CoPdNi2 [P-6m2], Zn substituting for Pd, 1 in 9 | N12 | density of states within about 0.4 eV of the Fermi energy 1.281 states/eV per atom | spin polarization around the Fermi energy -67.16 % | max. atomic spin moment ms 1.735 μB
monoclinic Pd6Al5 [C2/m, No. 12], Cd on the Pd site (CdPd) (13-fold site), 1 in 18 | DFT (r2SCAN) (remark: doubtful: a label or description may not fit the structure that was computed) | density of states within about 0.4 eV of the Fermi energy 0.365 states/eV per atom
TlSe-type In0.5Ga0.5Se [I4/mcm, No. 140], started as I4cm | DFT-LDA | density of states within about 0.4 eV of the Fermi energy 0.159 states/eV per atom
tetragonal HfAlC2 [P4/mmm, No. 123] | HSE12s | density of states within about 0.4 eV of the Fermi energy 0.463 states/eV per atom
C15 TaV2 [Fd-3m], Cd substituting for V, 1 in 16 | DFT (PBEsol) | density of states within about 0.4 eV of the Fermi energy 0.917 states/eV per atom
orthorhombic ScGe [Pnma, No. 62], Pb on the Ge site (PbGe), 6.25% Pb | hybrid DFT (HSE06) | density of states within about 0.4 eV of the Fermi energy 0.370 states/eV per atom
monoclinic Ti4Co2CuIn4 [P2/m, No. 10] | BEEF-vdW | density of states within about 0.4 eV of the Fermi energy 0.777 states/eV per atom
tetragonal FeF2 [I4/mmm, No. 139] | DFT (PBEsol) | density of states within about 0.4 eV of the Fermi energy 0.921 states/eV per atom | max. atomic spin moment ms 3.571 μB [experiment: FeF2 (rutile, P42/mnm): ordered moment 4.05 μB (powder, for Fe, neutron diffraction)]
trigonal ordered Hf1.5Ti0.5CS [P-3m1, No. 164], +2.4% biaxial strain in the (0001) plane, other dimensions held | DFT (PBEsol) (remark: doubtful: the average over energy may be far from the value at the Fermi level itself, and can even change the other way) | density of states within about 0.4 eV of the Fermi energy 0.237 states/eV per atom
AgAl4Si [I41/amd] | WC | density of states within about 0.4 eV of the Fermi energy 0.319 states/eV per atom
orthorhombic CaCu2Si2N [Fmmm, No. 69] | hybrid DFT (HSE06) | density of states within about 0.4 eV of the Fermi energy 0.229 states/eV per atom
tetragonal ordered Zr0.25Ti0.75Au [P4mm, No. 99], Hf on the Zr site (HfZr), 1 in 4 | DFT (PBEsol) | density of states within about 0.4 eV of the Fermi energy 0.594 states/eV per atom
tetragonal Y4Ag [I4/m, No. 87], neutral Ag vacancy (VAg), 25-atom cell | hybrid DFT (HSE06) | density of states within about 0.4 eV of the Fermi energy 1.063 states/eV per atom